Computed values

TaVAl2 (space group P4/mmm, no. 123) / DFT (r2SCAN) / ε″ (interband, 0.5 eV) 94 / ε″ (interband, 0.75 eV) 61 / ε″ (interband, 1 eV) 46 / ε″ (interband, 1.25 eV) 38 / ε″ (interband, 1.5 eV) 31 / ε″ (interband, 2 eV) 18
Ba2CdTeO6 (space group R-3) / hybrid DFT (HSE06) / calculated largest gap near EF 3.056 eV / calculated energy gap between occupied and unoccupied states 3.056 eV [lab value: Ba2CdTeO6 (I4/m): band gap = 3.3 eV (powder, diffuse reflectance)]
KTaO3 (space group Pm-3m) / GLLB-SC (remark: doubtful) / hole effective mass (harmonic mean over directions) 1.715 m₀
Ag2In2TeSe3 (space group C2), Te vacancy, in the growth that favours it most / r²SCAN+rVV10 with HSE06 band edges (remark: further charges may be stable) / formation energy (EF = Eg/2) 1.71 eV
HfCrCo4 (space group F-43m, no. 216) / DFT (r2SCAN) / volume 13 A^3/atom
Na2LiMoCl6 (space group R3, no. 146) / r²SCAN+U / formation energy -1.8 eV/atom
yttrium oxytelluride (Y2O2Te) (space group I4/mmm, no. 139), interstitial H atom (H_i) / DD-RSH-CAM / E(+/-) - E_VBM 0.72 eV / E_CBM - E(+/-) 1.21 eV
Y2Pd3 (space group Immm, no. 71) / DFT (r2SCAN) / Y-4d N(EF) per eV per Y atom 0.71 / Pd-4d N(EF) per eV per Pd atom 0.15
Sr2Sn (space group Pnma), Sr vacancy, site 4c at 0.02 0.25 0.18, in the growth that favours it most / r²SCAN with HSE06 band edges / formation energy (EF = Eg/2) 1.38 eV
CsRbK4Cl6 (space group C2/m, no. 12) / hybrid DFT (HSE06) / average distance from the Cl site to its 6 nearest neighbors 3.260 Å
iodine(III) chloride (ICl3) (space group P21/c, no. 14), interstitial H atom (H_i) / hybrid DFT (HSE06) / E(+/0) - E_VBM 1.42 eV / E_CBM - E(+/0) 1.47 eV / E(0/-) - E_VBM 1.96 eV / E_CBM - E(0/-) 0.93 eV
zincblende Si0.5Ge0.5, interstitial F atom neighboring Si-site As (F_i–As_Si), atomically ordered alloy / hybrid DFT (HSE06) (remark: As_Si–F_i(+2) can rearrange into a lower defect) / metastable E(2+/+) - E_VBM 0.37 eV / metastable E_CBM - E(2+/+) 0.72 eV
WMoS2Se2 (space group P-6m2, no. 187) / HSE06+D3(BJ) / calculated minimum direct band gap 1.720 eV / hole effective mass (harmonic mean over directions) 0.631 m₀ / Voigt–Reuss–Hill shear modulus 57.66 GPa / Young's modulus (Voigt–Reuss–Hill average) 137.2 GPa / elastic stiffness constant C11 255.0 GPa / elastic stiffness constant C12 53.52 GPa [lab value: WMoS2Se2 (alloy, P63/mmc): optical gap = 1.74 eV (nanostructure, UV-Vis absorbance)]
LuScV2O8 (space group I-4, no. 82) / DFT (PBEsol) / bulk modulus K 166 GPa
Ca13Y6F43 (space group R3, no. 146) / DFT (r2SCAN) / G 40.7 GPa / elastic modulus 106 GPa / ν 0.31 / D_calc 3.94 g/cm³ / bulk modulus B 91.4 GPa / A^U 0.19
Nb5V5Si6 (space group Pm, no. 6) / DFT (r2SCAN) / calculated band gap 0.0 eV